Au<sub>5</sub>Sn [F-43m] / PET-OMat-S (machine-learned potential) / formation energy per atom: 0.0 eV per atom [expt.: Au5Sn (ζ′, hcp, R32): formation enthalpy = -34.8 kJ/mol]
MgHfO3 [Pnma] / DFT (PBE) / theoretical density: 7.20 g/cc / ΔE vs. competing phases: 87 meV per atom / cohesive energy E<sub>c</sub>: 6.52 eV per atom
epsilon-indium sulfide / PET-OMat-S (machine-learned potential) / atomic volume: 23 A^3/atom [expt.: volume = 21.83 Å³/atom (diffraction)]
RbCaCrF5 [Pmmm] / r2SCAN+U+rVV10 / theoretical density: 2.95 g/cc / ΔE vs. competing phases: 139 meV per atom
C<sub>3</sub>Ta<sub>2</sub>Zr [I4/mmm], cell parameters taken from Hf<sub>2</sub>ZrC<sub>3</sub> / DFT (PBEsol) / average distance from each atom to its closest neighbor: 2.275 Å / average nearest-neighbor distance at the 6-coordinate Ta site: 2.305 Å
N<sub>2</sub>OTi<sub>3</sub> [Immm] / isotropic Eliashberg theory in r2SCAN / isotropic Migdal–Eliashberg critical temperature: 18.7 K
MoTa [P4/mmm], m/n superlattice, m = 3, n = 3 / DFT (PBE) / atomic volume: 17 A^3/atom
Ti2AgSi [P4/mmm] / DFT (r2SCAN) / formation energy per atom: -0.3 eV per atom
As<sub>3</sub>Ca<sub>7</sub> [P6<sub>3</sub>mc] / DFT (PBE) / site magnetic moment (max.): 0.12 Bohr magnetons / spontaneous magnetization: 0.12 T / energy advantage of parallel spin alignment over the best alternative arrangement: 25 meV per magnetic atom
indium arsenide (InAs) / hybrid DFT (HSE06) / calculated energy band gap: 0.0 eV [expt.: band gap = 0.36 eV (zinc blende)]
Bi<sub>2</sub>Li<sub>8</sub>O<sub>10</sub>Pd [C2/m] / DFT (r2SCAN) / theoretical density: 5.68 g/cc / ΔE vs. competing phases: -2 meV per atom / cohesive energy E<sub>c</sub>: 4.02 eV per atom
monoclinic gallium(III) sulfide / DFT (r2SCAN) / theoretical density: 3.56 g/cc / ΔE vs. competing phases: -32 meV per atom / cohesive energy E<sub>c</sub>: 3.72 eV per atom [expt.: density = 3.74 g/cm³ (α, monoclinic), cohesive energy = 3.92 eV per atom (heats of formation)]
Cl<sub>6</sub>InRb<sub>2</sub>Sc [Fm-3m] / DD-r2SCANH with spin-orbit coupling / DD-r²SCANH E<sub>g</sub>(min. direct) − E<sub>g</sub>(fundamental): 0.00 eV
MoP [P-6m2] / DFT (PBEsol) / D(E) averaged from about 0.2 eV below to about 0.2 eV above E<sub>F</sub>: 0.384 states/eV per atom / mean Fermi speed: 6.297 10⁵ m/s / directionally averaged bare plasma frequency: 5.553 eV / intraband plasma frequency ω<sub>p</sub> (E ∥ ab): 5.249 eV / c-axis unscreened plasma energy: 6.116 eV / mean ρ<sub>0</sub> × λ over crystal directions: 10.99 10⁻¹⁶ Ω m²
potassium calcium fluoride (KCaF<sub>3</sub>) [Pm-3m] / DFT (PBEsol) / Poisson's ratio (Voigt–Reuss–Hill average): 0.285 / longitudinal wave velocity of the polycrystalline aggregate: 5.813 km/s / polycrystalline transverse sound velocity: 3.187 km/s / elastic-constant Debye temperature T<sub>D</sub>: 410.0 K
B<sub>2</sub>TaV [P-6m2], cell parameters taken from VTaC<sub>2</sub> / DFT (PBEsol) / mean Fermi speed: 4.351 10⁵ m/s / directionally averaged bare plasma frequency: 2.751 eV / intraband plasma frequency ω<sub>p</sub> (E ∥ ab): 2.242 eV / c-axis unscreened plasma energy: 3.558 eV / mean ρ<sub>0</sub> × λ over crystal directions: 32.83 10⁻¹⁶ Ω m² / (ρλ)_ab: 45.56 10⁻¹⁶ Ω m²
GdPa<sub>2</sub>Sb<sub>3</sub> [P6<sub>3</sub>/mmc] / DFT (PBE) / theoretical density: 9.00 g/cc / ΔE vs. competing phases: 109 meV per atom / cohesive energy E<sub>c</sub>: 4.91 eV per atom / density of states at the Fermi energy: 2.13 per eV per atom
HfSe<sub>2</sub>Te<sub>2</sub>Zr [Pm], isolated sheet, 1-layer slab / DFT (LDA) (remark: doubtful: it includes the strain energy of another functional's geometry) / formation energy per atom: -1.0 eV per atom
BRu<sub>3</sub>Ti [Pm-3m] / DFT (r2SCAN) / theoretical density: 9.18 g/cc / cohesive energy E<sub>c</sub>: 6.29 eV per atom / density of states at the Fermi energy: 0.41 per eV per atom
half-Heusler LiZnAs [F-43m], -3% biaxial strain in the (001) plane, other dimensions held / PET-OMat-S+D3(BJ) (machine-learned potential) / strain energy per atom: 14.13 meV per atom / ⟨σ<sub>∥</sub>⟩ (tension positive): -4.966 GPa
GdIrSi [Pnma] / DFT (PBE) / calculated energy band gap: 0.0 eV
B<sub>2</sub>InTi<sub>2</sub> [P-6m2] / DFT (r2SCAN) / theoretical density: 5.98 g/cc / ΔE vs. competing phases: -24 meV per atom / cohesive energy E<sub>c</sub>: 5.63 eV per atom / density of states at the Fermi energy: 0.27 per eV per atom
Au3BO3 [R-3c] / DFT (r2SCAN) / calculated energy band gap: 1.0 eV
F<sub>2</sub>OTe [P4<sub>1</sub>] / DD-r2SCANH with spin-orbit coupling / calculated energy band gap: 7.2 eV
GdMgNi3Pt [R3m] / r2SCAN+rVV10 / magnetic moment: 1.1 Bohr magnetons per atom
Mg5Hg3Sb [P63/mcm] / a learned potential, harmonic, on a structure that the potential relaxed and DFT didn't / frequency of the softest zone-centre optic mode with a machine-learning interatomic potential (negative when imaginary): -32 cm^-1 / ML-potential frequency of the top Gamma-point phonon excluding the LO shift: 263 cm^-1 / MLIP-predicted frequency of the softest cell-doubling mode (negative for an unstable mode): -41 cm^-1 / frequency of the most unstable phonon mode with a machine-learned interatomic potential (negative, or 0 if all modes are stable): -41 cm^-1 / highest phonon wavenumber calculated with a machine-learning force field: 263 cm^-1
Au<sub>4</sub>NdSb<sub>12</sub> [Im-3] / DFT (r2SCAN) / compression modulus: 68 GPa
gudmundite (FeSSb) / hybrid DFT (HSE06) / calculated lowest direct bandgap: 1.70 eV
GaMg<sub>2</sub>O<sub>6</sub>Sb [R3] / r2SCAN, averaged at 300 K / mean hole effective mass m<sub>h</sub>*: 3.47 m₀
AuPdSbSn [P3m1] / DFT (PBEsol) / atomic volume: 21 A^3/atom
CsHfReO$_{6}$ [Imma] / DFT (r2SCAN) / atomic volume: 16 A^3/atom
GeSi<sub>5</sub> [I-4m2] / DFT (PBEsol) / C33: 150.1 GPa / C44: 72.57 GPa / Poisson's ratio (Voigt–Reuss–Hill average): 0.225 / hardness (Vickers, empirical estimate): 9.103 GPa / longitudinal wave velocity of the polycrystalline aggregate: 7.678 km/s / polycrystalline transverse sound velocity: 4.572 km/s